r²SCAN predicts that GaAu2Y [R-3m] has a colour CIELAB (L*) of 86, a colour CIELAB (a*) of -1, a colour CIELAB (b*) of 31 and a colour CIELAB (C*) of 31.
r²SCAN predicts that GaLaSr [Cmcm] has a bulk over shear modulus of 1.46, a longitudinal sound speed of 3.17 km/s, a transverse sound speed of 1.90 km/s, a mean sound speed of 2.10 km/s, a Debye temperature of 187 K and a minimum lattice thermal conductivity of 0.35 W/(m K).
r²SCAN predicts that SnSrTl2O6 [R3] has an electrons per atom (filled shells, Tl 6s) of 0.8, a band centre from the valence band top (filled shells, Tl 6s) of -5.00 eV, an electrons per atom (filled shells, Tl 6p) of 0.7, a band centre from the valence band top (filled shells, Tl 6p) of -2.36 eV, an electrons per atom (filled shells, Sn 5s) of 0.7 and a band centre from the valence band top (filled shells, Sn 5s) of -5.61 eV.
r2SCAN+rVV10 gives Ag2EuTe2 [P-3m1] a nearest neighbours (Ag–Te) of 2.86 Å and a nearest neighbours (Eu–Te) of 3.24 Å.
r²SCAN predicts that CuPt2Ni2 [Immm] has a colour CIELAB (L*) of 85, a colour CIELAB (a*) of 2, a colour CIELAB (b*) of 3 and a colour CIELAB (C*) of 4.
r²SCAN predicts that orthorhombic Ni2BaP4 has a plasma energy of 3.5 eV, a root mean square Fermi speed of 0.55 ×10⁶ m/s, a states of both spins at Fermi level of 0.27 per eV per atom, an electron phonon coupling lambda of 0.28, a transport electron phonon coupling of 0.27 and a phonon energy below which half of the transport coupling lies of 28 meV.
r²SCAN predicts that NbHf3C2Si2 [P-6m2] (remark: doubtful) has an energy relative to the P3m1 order of -2.664 meV/atom.
r²SCAN gives CaMg2S3O12 [P6_3/m] a hole mass (in the ab plane) of 26 m_e and a hole mass (along c) of 12 m_e.
r2SCAN+DMFT at 600 K with a fixed double counting gives Nb6Mn6Ge3SiBAs [P3] (double counting: fixed, bands: r2scan, kelvin: 600) a magnetic ions' share of the states at the poorer edge of the gap by DMFT, taken as 0 if there is no gap or a wide band sets it of 0.00 %.
HSE gives MnCuRbTe2 [I-4m2] a calculated band gap of 2.45 eV.
r²SCAN gives RhTa3Zr2 [P6_3/mmc] a states at the Fermi level of 0.57 per eV per atom.
Experiment gives KTaO3 (Pm-3m) an electronic permittivity of 4.592 and a refractive index of 2.152 (single crystal, refractive index at 1539 nm). DFT-LDA gives cubic potassium tantalate (initialized in Pm-3m symmetry) a mean electronic relative permittivity of 5.476, a long-wavelength refractive index (mean over directions) of 2.340 and a birefringence (extraordinary less ordinary index) of 0.000.
RPBE predicts that a (001) slab of Zn3Ni4Fe [P4/mmm] has an adsorption energy of H by RPBE of -0.25 eV.
r²SCAN predicts that Pu2AgKS4 [Cmcm] has an energy above hull of 6 meV/atom, a cohesive energy of 4.45 eV/atom, a density of 6.28 g/cm³ and a formation energy with spin-orbit coupling of -1.675 eV/atom.
r2SCAN+rVV10 predicts that glassy Ga2O3–In2O3–SnO2–ZnO (20.4 mol% Ga2O3, 20.4 mol% In2O3, 40.8 mol% SnO2, 18.3 mol% ZnO) (remark: a learned potential made the glass; this method failed its lab check; its conductivities tend to be low) has a Allen-Feldman thermal conductivity (100 K) of 0.454 W/(m K), a Allen-Feldman thermal conductivity (150 K) of 0.600 W/(m K), a Allen-Feldman thermal conductivity (200 K) of 0.699 W/(m K), a Allen-Feldman thermal conductivity (250 K) of 0.768 W/(m K), a Allen-Feldman thermal conductivity (400 K) of 0.874 W/(m K) and a Allen-Feldman thermal conductivity (500 K) of 0.906 W/(m K).
r²SCAN gives Ga7NiCa2 [P-4m2] an absorption of a small sphere in water (400 to 700 nm) of 11 μm²/μm³ and an absorption of a small sphere in water (700 to 1350 nm) of 5.6 μm²/μm³.
rVV10 gives C16H4I4N4 [P-1] a volume of 14.8 Å³/atom.
r²SCAN predicts that VInCa2O6 [P2_1/c] has a field gradient Vzz (Ca) of -2.29 ×10²¹ V/m², a field gradient's asymmetry (Ca) of 0.19, a quadrupole coupling size (Ca) of 2.26 MHz, a highest NQR line (Ca) of 0.482 MHz, a field gradient Vzz (In) of -2.00 ×10²¹ V/m² and a field gradient's asymmetry (In) of 0.39.
r²SCAN predicts that Sn12Cu4Sr [Im-3] has a permittivity at 633 nm (ε1) of -23 and a permittivity at 633 nm (ε2) of 27.
r2SCAN with spin–orbit coupling predicts that InCrRh2 [Fm-3m] has a magnetic anisotropy constant of 0.64 MJ/m³ and a magnetic anisotropy energy of 0.24 meV per magnetic atom.
Experiment gives Al2Se3 (wurtzite, P63mc) a band gap of 3.1 eV (298 K). r2SCAN+rVV10 gives Al2Se3 [C2/m] (no spin) a calculated band gap of 1.09 eV.
HISS predicts that NiRh2AlC [P4/mmm] has a lowest optical phonon at the zone centre (negative if imaginary) of 92.02 cm⁻¹.
r2SCAN+rVV10 gives KHo2CuSe4 [Cmcm] (remark: 4f levels left out) an energy above hull of 0.0 meV/atom and a density of 6.27 g/cm³.
r2SCAN with spin–orbit coupling predicts that Sr3BaSb2O [I4mm] (remark: The undoped crystal's own electrons and holes change the coefficient by 10 μV/K or more up to 10¹⁸ per cm³ at 900 K, and the second set's often at heavier doping and lower temperature too. Those values hang on the gap, and on giving electrons and holes the same relaxation time. r2SCAN usually makes a gap too narrow. HSE06 gives these bands a gap of 1.13 eV) has a undoped Seebeck coefficient (a, 600 K) of -118 μV/K, a undoped Seebeck coefficient (a, 900 K) of -125 μV/K, a undoped Seebeck coefficient (c, 600 K) of -760 μV/K and a undoped Seebeck coefficient (c, 900 K) of -502 μV/K.
r²SCAN predicts that a (10-12) slab of CuLaSi [P6_3/mmc] has a surface energy of 1.09 J/m2.
HSE predicts that GaLa3Se6 [Cmc2_1] has a formation energy of -1.90 eV/atom.
r²SCAN gives BaIn4Ga [Cmcm] an elastic constant (C44) of 3.6 GPa, an elastic constant (C55) of 9.4 GPa and an elastic constant (C66) of 12.0 GPa.
MACE-MPA-0 (machine-learned potential) gives Mo3VN4 [P-3m1] a lowest optical phonon at the zone centre (negative if imaginary) of 113.0 cm⁻¹.
r²SCAN predicts that Li3Nd2B3O9 [P2_1/c] has a mean Bader basin volume (Li) of 3.1 Å³, a mean Bader basin volume (Nd) of 15.8 Å³, a mean Bader basin volume (B) of 1.5 Å³ and a mean Bader basin volume (O) of 14.4 Å³.
r2SCAN with HSE06 band edges predicts that an As_S center in Pt2CuS4 [P2/m] (Wyckoff position 2n (0.24, 0.5, 0.78)) has a transition level above valence band (0/-1) of 0.03 eV and a transition level below conduction band (0/-1) of 0.87 eV.
HSE predicts that Sr2CaBiN [P4/mmm] has an electronic permittivity of 9.27, a refractive index of 3.04, a birefringence of 0.178, a reflectance below the gap of 0.256 and an electronic polarisability of 23.2 Å³ per formula unit.
r²SCAN gives CuYF5 [C2/c] (evaluated at temperature T = 300 K) a lattice thermal conductivity of 2.8 W/(m K), an isotopically pure lattice thermal conductivity of 2.8 W/(m K), a lattice thermal conductivity in 100 nm grains of 2.5 W/(m K), a lattice thermal diffusivity of 1.1 mm²/s, an isochoric heat capacity of 2.47 MJ/(m³ K) and a heat capacity weighted anharmonic linewidth percent of frequency of 5.7.